Computed values

We ran DFT (r2SCAN) on the (331) surface of LiAuSb [F-43m] (ending in Sb over Au) and found that its work function is 4.98 eV.
We ran hybrid DFT (HSE06) on Ca on Zr's site next to Ge on Zr's site in monoclinic ZrO2 [P21/c] (remark: shallow levels aren't counted) and found that its lowest stable charge is -4 e.
We ran DFT (r2SCAN) on CeZnSi [P-6m2] and found that its resistivity times mean free path along worst axis is 24.5 ×10⁻¹⁶ Ω m².
When W3ZrS6Te2 [Imm2] is calculated with r2SCAN+D3(BJ), the calculated band gap is 0.00 eV.
We ran r2SCAN+U on V(SO4)2 [P1] and found that its Curie temperature is 11 K, its mean field temperature is 22 K, its Curie Weiss temperature is 20 K, its magnon bandwidth is 22 meV, its spin wave stiffness is 35 meV Å² and its exchange stiffness is 0.10 pJ/m.
When Na2Ba2BiSb [P-6m2] is calculated with r2SCAN+rVV10, the mean Bader basin volume (Na) is 10.9 Å³, the mean Bader basin volume (Ba) is 32.2 Å³, the mean Bader basin volume (Bi) is 63.4 Å³ and the mean Bader basin volume (Sb) is 61.8 Å³.
When AlB2-type ScB2 is calculated with DFT (r2SCAN), the density of states within about 0.4 eV of the Fermi level is 0.273 states/eV per atom.
We ran DFT (r2SCAN) on Li2UMo2O10 [P-1] and found that its volume is 15.2 Å³ per atom. In the lab, Li2UMo2O10 (P-1) shows a volume of 15.17 Å³/atom (diffraction).